| crystal | space group | case | method | result | measured |
|---|---|---|---|---|---|
| hexagonal RbSr(CO3)F | P-6m2, hexagonal | - | optB86b-vdW | magnetic moment 0.00 Bohr magnetons per atom | - |
| trigonal Rb3NaZn2H8 | P-3m1, trigonal | - | r²SCAN shifted to the HSE06 gap | refractive index in the long-wavelength limit 1.71; electronic contribution to the dielectric constant 2.91; optical constant n at 589 nm 1.75; birefringence in the long-wavelength limit 0.006; birefringence at 589 nm 0.008; Abbe number V_d 25 | - |
| La3S4 | I-43d | - | DFT (r2SCAN) | V/N 24.0 A^3/atom | volume 23.76 Å³/atom (diffraction) |
| CaLa2SnN | P4/mmm | - | vdW-DF | V/N 26.9 A^3/atom | - |
| ZrCrIn5 | P4/mmm | - | DFT (r2SCAN) | magnetic moment 0.00 Bohr magnetons per atom | - |
| tetragonal Ca2Pd4Ga3Sn | P-4m2, tetragonal | - | DFT (r2SCAN) | nearest-neighbour Pd–Ga distance 2.46 Å; nearest-neighbour Pd–Sn distance 2.64 Å; nearest-neighbour Ca–Pd distance 3.28 Å | - |
| cubic RhPtBeZn(331) slab | F-43m, cubic | - | DFT (r2SCAN) | surface energy γ 2.17 J/m² | - |
| (H3O)2H2P2O6 | Pccn | - | hybrid DFT (HSE06) | theoretical band gap 7.45 eV | - |
| triclinic Sr2MoO5 | P1, triclinic | electron transport | HSE06+SOC | Seebeck coefficient at 600 K and a carrier concentration of 1e+18 cm⁻³ -776 uV/K; Seebeck coefficient at 600 K and a carrier concentration of 1e+19 cm⁻³ -578 uV/K; Seebeck coefficient at 600 K and a carrier concentration of 1e+20 cm⁻³ -380 uV/K; Seebeck coefficient at 600 K and a carrier concentration of 1e+21 cm⁻³ -186 uV/K | - |
| Y3GaO | Pnma | - | r²SCAN+rVV10 | enthalpy of formation -1.59 eV atom⁻¹ | - |
| tetragonal La2MgO2Se2 | P-4m2, tetragonal | T/K = 300 | DFT (r2SCAN) | κ-weighted median phonon group velocity for transport along the most conductive direction 1.7 km s⁻¹; median τ_ph (heat carriers, highest-κ direction) 8.8 ps | - |
| hexagonal Rb2BO3 | P63/mmc, hexagonal | - | DFT (r2SCAN) | Rb 4p orbital occupancy per atom 6.0; Rb 4p-band center vs. VBM (occupied states) -9.03 eV; B 2p orbital occupancy per atom 1.0; B 2p-band center vs. VBM (occupied states) -3.13 eV; O 2p orbital occupancy per atom 4.9; O 2p-band center vs. VBM (occupied states) -1.71 eV | - |